First-principles data

Crystal  Space group  Method  Volume [Å³ per atom]  lab value
Sc2CuAl3  R-3m  r2SCAN meta-GGA  17  -
Ca2Zn3  Immm  DFT (PBEsol)  22  -
4H-GeC  P63mc  GFN1-xTB (tight binding)  12  -
MgY2  P4/mmm  MS-B86bl  30  -
HfCoPd2  P4/mmm  r2SCAN meta-GGA  15  -
Ca8B3N8  C2/m  r2SCAN meta-GGA  14  -
GeTa2Te4  Pnnm  r2SCAN+rVV10  26  -
VCuAl  P4/nmm  DFT (PBEsol)  13  -
YPbH  P-6m2  r2SCAN meta-GGA  20  -
Pd4Cu3In2  C2/m  r2SCAN meta-GGA  15  -
MgZnIn2N2S2  Pca21  r2SCAN meta-GGA  18  -
tetragonal perovskite KNbO3  -  HSE06 hybrid DFT  13  volume = 12.98 Å³/atom (diffraction)
Pd3In2Ge  P6/mmm  DFT (PBEsol)  19  -
CsK2I3  P-3m1  PET-MAD-S 1.6+D3(BJ) (machine-learned potential)  47  -
ScInSnI6  P312  r2SCAN+rVV10  42  -
NiPdCuAu  I-4m2  r2SCAN meta-GGA  14  -